DFT results

| Formula | Space group | System | Functional | Remark | Result | lab value |
|---|---|---|---|---|---|---|
| hexagonal Gd2O3 | - | -3.6% biaxial strain in (10-10), no Poisson relaxation | PBEsol | - | maximum local spin moment 6.818 μ_B; E_strain 37.66 meV per atom; avg. in-plane stress (+ = tension) -13.13 GPa | - |
| orthorhombic Ga4BiAs3 | No. 38 | T = 300 K | r2SCAN+rVV10 | metallic, and in good metals electrons carry most of the heat; the lattice part leaves out scattering by electrons, so may be too high | lattice thermal conductivity 14 W m⁻¹ K⁻¹; lattice thermal conductivity without isotope scattering 14 W m⁻¹ K⁻¹; polycrystalline lattice thermal conductivity (100 nm grain size) 7.3 W m⁻¹ K⁻¹; lattice thermal diffusivity 8.8 mm²/s; constant-volume heat capacity 1.58 MJ/(m³ K); heat-capacity-weighted relative anharmonic linewidth (% of phonon frequency) 0.65 | - |
| AgIn2Bi | R3m | - | r2SCAN+rVV10 | - | shear modulus 12.7 GPa; Young's modulus 35.3 GPa; Poisson's ratio 0.39; density ρ 8.57 g/cm3; B 53.4 GPa; universal anisotropy factor A_U 0.84 | - |
| orthorhombic Na2LiZnCl5 | No. 36 | - | r²SCAN | - | zz component of the Li electric-field-gradient tensor in its principal axis system 0.075 ×10²¹ V/m²; EFG asymmetry parameter η at the Li site 0.15; absolute value of the nuclear quadrupole coupling constant of lithium 0.072 MHz; highest NQR transition frequency for Li 0.036 MHz; zz component of the Zn electric-field-gradient tensor in its principal axis system -2.18 ×10²¹ V/m²; EFG asymmetry parameter η at the Zn site 0.13 | - |
| Dy2Ti2O7 | Fd-3m | - | r²SCAN | - | high-frequency dielectric constant 5.42; refractive index (RI) 2.33; optical anisotropy Δn 0.000; reflectance in the transparent region below the gap 0.159; α_el 18.2 Å³ per formula unit | electronic permittivity 5 (parameter of oscillator fit to infrared reflectivity) |
| InAl2P2Sb | I-4m2 | - | PET-OMat-S (machine-learned potential) | - | wavenumber of the lowest-lying optical phonon at the Brillouin zone centre (negative if imaginary) 67.95 1/cm | - |
| Ba4PSe2Cl | P2/m | - | r2SCAN+rVV10 shifted to the HSE06 gap | - | principal index of refraction at λ = 589 nm with vibration direction 54° from c 2.40; refractive index for 589 nm light polarised parallel to the b-axis 2.42; index of refraction at 35° to the a-axis for a wavelength of 589 nm 2.64 | - |
| orthorhombic SiAs2 | - | - | r2SCAN and r2SCAN+rVV10 | - | ε_s 10.8 | - |
| tetragonal FeCuN | No. 129 | - | HSE06 | - | magnetic moment 1.41 μB per atom | - |
| RuB2/GaN(10-10) | - | - | r²SCAN | - | interfacial energy 1.66 J/m² | - |
| fluorite CaF2(110) on chalcopyrite AgAlTe2(101) | - | - | r2SCAN+rVV10 | - | work of separation 0.211 J/m²; shortest interatomic distance across the interface 2.39 Å; dipole potential step across the interface -0.602 eV | - |
| NaZnUN3 | P21/m | - | r²SCAN | - | m_e* (DOS) 8.1 m_e; effective DOS N_c (T = 300 K) 5.8e+20 per cm³; energy difference between the first and second conduction bands 0.18 eV; hole effective mass 1.4 m_e; effective hole mass for density of states calculations 2.6 m_e; valence-band effective DOS at 300 K 1.1e+20 per cm³ | - |
| monoclinic Mg2Ge2P3As | No. 5 | - | WC | doubtful | effective mass of electrons 0.34 m_e | - |
| monoclinic Ba2BiSb3O8 | No. 8 | - | PBEsol+D3 | doubtful: it includes the strain energy of another functional's geometry | formation energy -1.83 eV atom⁻¹ | - |
| monoclinic PdP2 | No. 15 | (110)-oriented surface, top layer a half layer of P, then Pd and, on the other side, top layer a half layer of P, then P and Pd | r²SCAN | - | γ_avg 1.40 J/m²; mean direction-averaged surface stress (tensile positive) 1.3 N/m | - |
| orthorhombic Pd3Bi | No. 51 | - | r²SCAN | - | Pd-4d N(E_F) per eV per Pd atom 0.31; Bi-6s N(E_F) per eV per Bi atom 0.14; Bi-6p N(E_F) per eV per Bi atom 0.39 | - |
| tetragonal MoPt5Cu4 | No. 123 | (101)-oriented surface, 5.4-Å-thick slab | HSE06 | - | DOS within ~0.2 eV of E_F 0.460 states/eV per atom | - |
| tetragonal Sr2Cr3As2O2 | No. 119 | - | mBEEF | - | calculated VBM–CBM gap 0.00 eV | - |
| Cu2Ga2SeS3 | C2 | S vacancy, site 4c at 0.25 0.24 0.25 | DD-RSH-CAM | further charges may be stable | trap level E_t − E_v (0/1−) 1.97 eV; trap depth E_c − E_t (0/1−) 0.55 eV; trap level E_t − E_v (1−/2−) 2.14 eV; trap depth E_c − E_t (1−/2−) 0.38 eV | - |
| Li2MnO2 | P-3m1 | - | r2SCAN+U | - | incompressibility 115 GPa | - |
| triclinic SrAcFeTaO6 | No. 1 | - | r2SCAN+U | - | shear modulus 39 GPa; Young's modulus 107 GPa | - |
| monoclinic Ge2SiSe6 | No. 15 | - | r2SCAN+rVV10 and r2SCAN | - | mean polar LO phonon energy 27 meV | - |
| monoclinic Rb2HgZn3F12 | No. 11 | - | r²SCAN | - | DOS at E_F 0.29 per eV per atom | - |
| Zn5S2SeTe2 | R3m | +1% uniaxial strain along [1-100] | MACE-MPA-0+D3(BJ) (machine-learned potential) | - | wavenumber of the lowest-lying optical phonon at the Brillouin zone centre (negative if imaginary) 26.61 1/cm | - |